| Crystal | Symmetry | System | Theory | Remark | Result | measured |
|---|---|---|---|---|---|---|
| GeHgTe<sub>4</sub>Tl<sub>2</sub> | I-42m | - | r2SCAN+rVV10 | - | V/N 32 Å³/atom | volume = 30.85 Å³/atom (175 K, diffraction) |
| LiNbO3-type FeScO3 | R3c | - | r2SCAN+U | - | formation enthalpy -2.8 eV/atom | - |
| bcc tantalum | - | - | MACE-MPA-0 (machine-learned potential) | - | V/N 18 Å³/atom | volume = 18.01 Å³/atom (diffraction) |
| Al<sub>2</sub>Mg<sub>6</sub>Rh | P-62m | - | r2SCAN | - | hyperbolic window width ΔE 0.00 eV; chroma C* 2; L* value 87; a* value 2; CIE b* -2; lowest of the three principal plasma energies 4.79 eV | - |
| rock-salt lithium fluoride | - | at 10 GPa | PBE | without LO-TO splitting | highest phonon wavenumber at q = 0 (without LO–TO splitting) 369 cm^-1 | LiF (Fm-3m) at ambient pressure: highest zone-centre phonon = 305.2 cm⁻¹ |
| magnesium-doped CuScO<sub>2</sub> with a dopant concentration of 10^20.7 cm⁻³, annealed at 400 °C after growth at 1100 °C, an anion share of 1, a copper share of 0.5 and a hydrogen partial pressure of 10^−2 bar | - | - | r2SCAN | hydrogen from H2 or its compound with the anion, whichever gives it the lower chemical potential | acceptor level above the valence band maximum 0.256 eV | - |
| F<sub>6</sub>H<sub>2</sub>MnNi | P2<sub>1</sub>/c | - | r2SCAN+U | - | formation enthalpy -2.2 eV/atom | - |
| magnesium tin nitride | P4<sub>1</sub>2<sub>1</sub>2 | - | r2SCAN | - | V/N 15 Å³/atom | - |
| tantalum oxynitride | I4<sub>1</sub>md | - | r2SCAN | - | formation enthalpy -2.1 eV/atom | - |
| SnGeSe2 | Pmc21 | sheet, 2 layers | rev-vdW-DF2 | doubtful | cleavage energy 0.5 J m⁻² | - |
| Ba<sub>2</sub>RhSe<sub>6</sub>Ta | P-3m1 | - | HSE06 | - | calculated min. direct gap 0.97 eV | - |
| BaKP<sub>7</sub> | P2<sub>1</sub>/m | - | r2SCAN+rVV10 | - | calculated energy gap 1.7 eV | - |
| Si3O4Br2Cl2 | I-4 | - | r2SCAN | - | total magnetic moment per atom 0.0 μB per atom | - |
| YZn | R-3m | - | PBEsol | - | K<sub>0</sub> 66 GPa | YZn (Pm-3m): bulk modulus = 62 GPa |
| Na2RuO4 | P-62m | - | r2SCAN | - | mass density 3.89 g/cm^3; energy of cohesion 4.20 eV/atom | - |
| BGaP<sub>2</sub> | R3m | - | PET-MAD-S 1.6+D3(BJ) (machine-learned potential) | - | formation enthalpy -0.3 eV/atom | - |
| ClFK<sub>2</sub> | P4/mmm | - | PBEsol | - | G<sub>Hill</sub> 12.42 GPa; VRH-averaged elastic modulus E 31.53 GPa; highest zone-center phonon frequency of the computed cell 222.6 cm^-1; Poisson's ratio (Voigt–Reuss–Hill average) 0.269; aggregate compressional wave velocity V<sub>P</sub> 4.262 km/s; polycrystalline transverse sound velocity 2.394 km/s | - |
| inverse perovskite La<sub>3</sub>NSn | - | - | r2SCAN+rVV10 | - | mass density 6.92 g/cm^3; energy of cohesion 5.38 eV/atom; total density of states (TDOS) at E<sub>F</sub> 0.62 per eV per atom | - |
| B<sub>2</sub>CrO<sub>6</sub> | I-42m | - | r2SCAN | - | mass density 2.15 g/cm^3; energy of cohesion 5.71 eV/atom | - |
| ε-titanium hydride | - | - | r2SCAN | - | formation enthalpy -0.5 eV/atom | formation enthalpy = -144.3 kJ/mol, or -0.4985 eV/atom (298.15 K) |
| rock-salt MgS | Fm-3m | - | PBE | - | cell length a 5.224 Å; mass density 2.627 g/cm^3; average nearest-neighbor distance 2.612 Å; minimum first-shell distance around S 2.612 Å; longest S–neighbour distance in the first coordination sphere 2.612 Å | a = 5.2 Å (298 K, X-ray powder diffraction), density = 2.68 g/cm³ (cubic, theoretical density) |
| La<sub>2</sub>O<sub>4</sub>TeTh | P4/nmm | - | r2SCAN | - | V/N 19 Å³/atom | - |
| w-boron nitride | - | at 9 GPa | GW (G0W0 from PBE) | - | calculated minimum direct band gap 10.38 eV | BN (hexagonal (h-BN), P63/mmc): smallest direct gap = 6.4 eV (film, 300 K, photocurrent spectroscopy) |
| InNiO<sub>3</sub> | Cmcm | - | r2SCAN+U | - | largest local moment 1.12 μB; magnetisation μ<sub>0M</sub> 0.00 T; magnitude of the spin polarisation P at the Fermi energy 0.0 %; E(lowest non-FM order) − E(FM) -33 meV per magnetic atom | - |